{"compound": "half-Heusler PtHfGe", "method": "GW (G0W0 from PBE)", "calculated minimum vertical band gap [eV]": 1.769}
{"compound": "LiF", "space_group": "Fm-3m", "method": "r2SCAN meta-GGA", "calculated minimum vertical band gap [eV]": 10.66, "measured": "band gap = 13.7 eV (single crystal, optical absorption)"}
{"compound": "NaCl-type BaTe", "system": "-1% isotropic strain within the (001) plane", "method": "HSEsol", "calculated minimum vertical band gap [eV]": 2.536}
{"compound": "half-Heusler NiHfSi", "method": "DFT-LDA", "calculated minimum vertical band gap [eV]": 1.048}
{"compound": "zinc-blende BP", "system": "at 6 GPa", "method": "GW (G0W0 from PBE)", "calculated minimum vertical band gap [eV]": 4.324, "measured": "BP (F-43m): smallest direct gap = 4.25 eV (film, photo- and electroreflectance)"}
{"compound": "SnC", "space_group": "P63mc", "system": "started as P63mc", "method": "GGA-PBE", "calculated minimum vertical band gap [eV]": 0.678}
{"compound": "In3NP2", "space_group": "P3m1", "system": "(11-20) surface plane, slab thickness = 7.9 Å", "method": "HSE06 hybrid DFT", "calculated minimum vertical band gap [eV]": 1.458}
{"compound": "Ta3SbO10", "space_group": "P4mm", "system": "at 9 GPa", "method": "HSE06@PBE", "calculated minimum vertical band gap [eV]": 3.608}
{"compound": "β-cristobalite SiO2", "space_group": "I-42d", "system": "+1% biaxial strain in the (001) plane", "method": "GW (G0W0 from PBEsol)", "calculated minimum vertical band gap [eV]": 8.953, "measured": "unstrained SiO2 (P42/mnm): optical gap = 8.75 eV (single crystal, 290 K, optical absorption threshold)"}
{"compound": "NaPF6", "space_group": "Fm-3m", "system": "+4.5% isotropic strain within the (001) plane", "method": "rSCAN", "calculated minimum vertical band gap [eV]": 8.083}
{"compound": "CO2", "space_group": "I-42d", "method": "RPBE", "calculated minimum vertical band gap [eV]": 7.976}
{"compound": "defect chalcopyrite Al2ZnSe4", "method": "DFT-LDA", "calculated minimum vertical band gap [eV]": 2.218, "measured": "band gap = 3.52 eV (13 K, optical energy gap)"}
{"compound": "AlSb", "system": "+2.25% strain along the [111] axis, no transverse cell relaxation", "method": "HSE06@PBE", "calculated minimum vertical band gap [eV]": 1.972, "measured": "unstrained AlSb (zincblende, F-43m): smallest direct gap = 2.22 eV"}
{"compound": "2H-SiC", "space_group": "P63mc", "system": "+1% biaxial strain in the (10-10) plane, other dimensions held", "method": "GW (G0W0 from PBE)", "calculated minimum vertical band gap [eV]": 4.937, "measured": "unstrained SiC (3C, F-43m): smallest direct gap = 6.0 eV (298 K)"}
{"compound": "VCd2AsO7", "space_group": "C2/m", "method": "GGA-PBE", "calculated minimum vertical band gap [eV]": 2.927}
{"compound": "beta-Si3N4", "space_group": "P63/m", "system": "-0.8% uniaxial strain along [0001]", "method": "HSE06@PBE", "calculated minimum vertical band gap [eV]": 6.078, "measured": "unstrained Si3N4 (γ, spinel, Fd-3m): band gap = 5.05 eV (direct)"}
{"compound": "hexagonal diamond Si", "space_group": "P63/mmc", "system": "uniaxially strained by +0.5% along [11-20]", "method": "GGA-PBEsol", "calculated minimum vertical band gap [eV]": 0.910, "measured": "unstrained Si (Fd-3m): smallest direct gap = 3.4 eV (298 K, at Γ)"}
{"compound": "wurtzite BAs", "space_group": "P63mc", "method": "HSE06 hybrid DFT", "calculated minimum vertical band gap [eV]": 3.078, "measured": "BAs (zinc blende, F-43m): smallest direct gap = 4.12 eV (300 K, spectroscopic ellipsometry)"}
{"compound": "WMo3S8", "space_group": "P-6m2", "method": "HSE06@PBE", "calculated minimum vertical band gap [eV]": 2.263}
{"compound": "Li3As", "space_group": "P63/mmc", "system": "uniaxially strained by +3% along [0001]", "method": "GGA-PBE", "calculated minimum vertical band gap [eV]": 1.528}
{"compound": "Ga3As2P", "space_group": "I-4m2", "system": "(100) surface plane, slab thickness = 8.0 Å", "method": "DFT-LDA", "calculated minimum vertical band gap [eV]": 1.240}
{"compound": "GeSiC2", "space_group": "P-6m2", "system": "-1% uniaxial strain along [1-100]", "method": "HSE06 hybrid DFT", "calculated minimum vertical band gap [eV]": 2.341}
{"compound": "AlScN2", "space_group": "R-3m", "system": "-1.6% isotropic strain within the (0001) plane", "method": "HSE06 hybrid DFT", "calculated minimum vertical band gap [eV]": 3.883}
{"compound": "B2NP", "space_group": "P3m1", "system": "(11-20) surface, 8.7 Å film", "method": "r2SCAN meta-GGA", "calculated minimum vertical band gap [eV]": 1.280}